1. ordered In$_{0.6}$Ga$_{0.4}$As$_{0.4}$P$_{0.6}$ (space group R3m): HISS calculated smallest direct gap 1.077 eV
2. Zr$_3$NiAl$_3$Si$_2$ (space group P-62m): DFT-r2SCAN mean Bader basin volume (Zr) 14.8 Å³, mean Bader basin volume (Ni) 23.6 Å³, mean Bader basin volume (Al) 9.6 Å³, mean Bader basin volume (Si) 25.5 Å³
3. MnPtSbO$_6$ (space group C2/c), at 600 kelvin: r2SCAN+U lattice thermal conductivity within one 100 nm grain (a) 5.4 W/(m K), lattice thermal conductivity within one 100 nm grain (b) 5.5 W/(m K), lattice thermal conductivity within one 100 nm grain (c) 2.9 W/(m K)
4. MnSnF$_6$ (space group P-1): DFT-HSE06 net moment 0.00 μB per atom
5. Mn$_2$FeRh (space group I-4m2): DFT-r2SCAN permittivity at 633 nm (ε1) 4.7, permittivity at 633 nm (ε2) 25
6. K3Ag3MgBr8 (space group R-3m): r2SCAN+rVV10 energy above hull 44 meV/atom, cohesive energy 3.00 eV/atom, density 4.12 g/cm³
7. Y3Nb2Al9 (space group Immm): DFT-r2SCAN unscreened plasma energy of free electrons 2.00 eV, least unscreened plasma energy over polarisations 1.61 eV, lowest plasmon 15.01 eV, sunlight absorbed by an opaque piece 45 %, daylight through a 10 nm film 21 %, width of hyperbolic range 0.00 eV
8. magnesium tin nitride (MgSnN$_2$) (space group Pna2$_1$): DFT-HSE06 calculated least direct gap 2.27 eV [measured: MgSnN2 (alloy, Fm-3m): band gap = 2.3 eV]
9. RhPS (space group P2$_1$3): r2SCAN+SOC valence spin splitting 18 meV, conduction spin splitting 26 meV
10. P2Te5 (space group Fdd2): DFT-r2SCAN (remark: doubtful: it relaxed to a cell whose proportions differ from the given one's by over 8%) mean electronic relative permittivity 6.807, long-wavelength refractive index (mean over directions) 2.609
11. barium arsenate (Ba$_3$(AsO$_4$)$_2$) (space group R-3m): DFT-r2SCAN gap slope with pressure 68.0 meV/GPa, calculated gap slope with log volume -5.25 eV, calculated least direct gap slope with log volume -4.77 eV, hydrostatic bulk modulus 77.2 GPa
12. Cu2ZnSiTe3S (space group Cm), at 600 K: DFT-r2SCAN median free path (heat carriers) 54 nm, median speed (heat carriers) 2.2 km/s, median lifetime (heat carriers) 20 ps